First-principles data

r²SCAN+U run on CsCu2F5 (P21/c) finished: mean atomic volume = 15.4 Å³ per atom [experimental value: volume = 15.53 Å³/atom (293 K, diffraction)]
r²SCAN run on HfPd9Sb2 (P4/mmm) finished: number of 5d electrons per hafnium atom in filled states = 2.7, mean energy of the filled hafnium 5d states measured from the Fermi level = -3.50 eV, number of 4d electrons per palladium atom in filled states = 9.3, mean energy of the filled palladium 4d states measured from the Fermi level = -3.24 eV, number of 5s electrons per antimony atom in filled states = 1.6, mean energy of the filled antimony 5s states measured from the Fermi level = -10.15 eV
r²SCAN run on YAlWO6 (P-31c), at 600 K finished: wavenumber below which vibrational modes carry 50% of the heat current = 69 cm⁻¹, wavenumber below which vibrational modes carry 90% of the heat current = 196 cm⁻¹
r²SCAN+U run on Zn2Mn(PO4)2 (P21/c) finished: me* at 11° from a = 0.46 m0, effective mass of electrons along the crystallographic b axis = 0.47 m0, effective mass of electrons at an angle of 11° to the normal of the ab plane = 0.50 m0